formula & space group & case & experiment & method & remark & volume [Å³/atom] \\
\hline
Al$_2$Nb$_2$TaW$_3$ & C2, #5 & - & - & GGA-PBEsol & - & 16.1 \\
N$_3$ScTi$_2$ & Immm, #71 & - & - & rSCAN & - & 10.0 \\
CsGe$_2$Li & Fd$\bar{3}$m, #227 & - & - & r²SCAN & - & 31.4 \\
BaIn2Sb & P4mm & - & - & SCAN+rVV10 & - & 32.9 \\
AlAs$_6$Ga$_3$In$_2$ & C222, #21 & +1.5% biaxial strain parallel to (001) & - & GGA-PBEsol & - & 24.8 \\
AgBiSr$_2$ & Pm$\bar{3}$m, #221 & - & - & r²SCAN & - & 32.6 \\
ZrPd7Al2 & I4/mmm & - & - & r²SCAN & - & 16.0 \\
Ba$_2$CuRh & Amm2, #38 & - & - & r²SCAN & - & 30.1 \\
dinickel silicide & Fm$\bar{3}$m, #225 & - & Ni2Si (P63/mmc): volume = 10.22 Å³/atom (diffraction) & SCAN+rVV10 & - & 11.9 \\
Ba$_3$Nb$_2$O$_9$Sr & P$\bar{3}$m1, #164 & - & Ba3Nb2O9Sr (P63/mmc): volume = 16.33 Å³/atom (diffraction) & r²SCAN & - & 15.7 \\
CrN$_3$Nb$_2$ & P$\bar{6}$2m, #189 & - & - & r²SCAN & - & 10.9 \\
CsS$_3$Ta & P6$_3$/mmc, #194 & - & - & r²SCAN+rVV10 & - & 27.0 \\
AuZn & Pmma, #51 & - & AuZn (Pm-3m): volume = 15.58 Å³/atom (diffraction) & PET-MAD-S 1.6 (machine-learned potential) & doubtful & 15.6 \\
AlCaGaZn$_2$ & F222, #22 & - & - & WC & - & 18.7 \\
Bi$_5$In$_4$Sn$_2$ & C2/m, #12 & - & - & r²SCAN+rVV10 & - & 31.0 \\
HgCd4STe4 & R3m & +0.8% biaxial strain in the (0001) plane & - & Stillinger-Weber (force field) & - & 32.3 \\